{"compound": "BaNiSi", "space_group": "Cmce", "method": "MACE-MPA-0 (machine-learned potential)", "mean atomic volume [Å³ per atom]": 24.6}
{"compound": "L12 Fe3Pt", "system": "(111)-plane biaxial strain: +0.5%", "method": "EAM (force field)", "mean atomic volume [Å³ per atom]": 12.0, "experiment": "unstrained Fe3Pt (Pm-3m): volume = 12.97 Å³/atom (diffraction)"}